Experimental results

In the laboratory, GdFe2 (MgCu2 type, Fd-3m, 24 atoms per cell, powder, X-ray diffraction) shows a volume of the conventional unit cell of 410.2 Å³.

According to lab measurements, C (graphite, P63/mmc, 4 atoms per cell, undoped, well-annealed natural graphite) has a volume of the conventional unit cell of 35.2 Å³.

According to lab measurements, Ba3Al2F12 (Pnnm, 68 atoms per cell, diffraction) has a volume of the conventional unit cell of 960.4 Å³.

In the laboratory, NaNbO2 (P63/mmc, 8 atoms per cell, diffraction) shows a volume of the conventional unit cell of 88.08 Å³.

According to lab measurements, Pb (fcc, Fm-3m, 4 atoms per cell) has a volume of the conventional unit cell of 121.2 Å³.

According to lab measurements, KCeH2S2O9 (P21/c, 60 atoms per cell, 293 K, diffraction) has a volume of the conventional unit cell of 793.5 Å³.

In the laboratory, WC (P-6m2, Z = 1, 300 K, diffraction) shows a volume of the conventional unit cell of 20.75 Å³.

According to lab measurements, ScPtSb (F-43m, Z = 4, powder) has a volume of the conventional unit cell of 251.5 Å³.

According to lab measurements, TmMnO3 (hexagonal, LuMnO3 type, P63cm, Z = 6, prepared at 1400 °C, air-quenched) has a volume of the conventional unit cell of 364.4 Å³.

According to lab measurements, USiO4 (coffinite, I41/amd, Z = 4, synthetic) has a volume of the conventional unit cell of 304.5 Å³.

In the laboratory, Pt (fcc (A1), Fm-3m, 4 atoms per cell) shows a volume of the conventional unit cell of 59.87 Å³.

According to lab measurements, C5H2F (P21/c, Z = 4, 180 K, diffraction) has a volume of the conventional unit cell of 367.6 Å³.

According to lab measurements, Li3B5H2O10 (P41212, Z = 4, diffraction) has a volume of the conventional unit cell of 683 Å³.

In the laboratory, BaZrO3 (perovskite, Pm-3m, 5 atoms per cell) shows a volume of the conventional unit cell of 73.03 Å³.

In the laboratory, Ti5Sn3 (D8_8, Mn5Si3 type, P63/mcm, 16 atoms per cell) shows a volume of the conventional unit cell of 306 Å³.

According to lab measurements, CsI (CsCl type (B2), Pm-3m, 2 atoms per cell, 298 K) has a volume of the conventional unit cell of 94.82 Å³.

According to lab measurements, ErIrSn (Fe2P type, P-62m, 9 atoms per cell) has a volume of the conventional unit cell of 183.8 Å³.

In the laboratory, PdTe (NiAs type, P63/mmc, Z = 2) shows a volume of the conventional unit cell of 84.65 Å³.

According to lab measurements, TaH10C2N2F7 (C2/c, 88 atoms per cell, 100 K, diffraction) has a volume of the conventional unit cell of 832.9 Å³.

According to lab measurements, Mg2SiO4 (Pnma, 28 atoms per cell, diffraction) has a volume of the conventional unit cell of 289.5 Å³.

According to lab measurements, C8H16CuIS4 (I4, 60 atoms per cell, 150 K, diffraction) has a volume of the conventional unit cell of 660.6 Å³.

According to lab measurements, Er3Ga5O12 (garnet, Ia-3d, 160 atoms per cell) has a volume of the conventional unit cell of 1841 Å³.

According to lab measurements, Ca3WO6 (P21/c, Z = 2, diffraction) has a volume of the conventional unit cell of 258.3 Å³.

In the laboratory, La (β, fcc, Fm-3m, 4 atoms per cell) shows a volume of the conventional unit cell of 148.5 Å³.

According to lab measurements, K2NiF4 (I4/mmm, 14 atoms per cell, diffraction) has a volume of the conventional unit cell of 210.8 Å³.

In the laboratory, GdSn2 (Cmcm, 12 atoms per cell, single crystal, 200 K, single-crystal X-ray diffraction) shows a volume of the conventional unit cell of 315.7 Å³.

According to lab measurements, U3Si6Pd20 (Fm-3m, 116 atoms per cell, diffraction) has a volume of the conventional unit cell of 1805 Å³.

According to lab measurements, LaSeF (P63/mmc, Z = 2) has a volume of the conventional unit cell of 126.1 Å³.

According to lab measurements, CsH7O4 (P21/c, 48 atoms per cell, diffraction) has a volume of the conventional unit cell of 516.6 Å³.

According to lab measurements, TbB2 (AlB2 type, P6/mmm, Z = 1) has a volume of the conventional unit cell of 36.35 Å³.

In the laboratory, RbGeBr3 (Pna21, Z = 4, diffraction) shows a volume of the conventional unit cell of 696 Å³.

According to lab measurements, Sr6Cu3N5 (P42mc, 28 atoms per cell, diffraction) has a volume of the conventional unit cell of 549.6 Å³.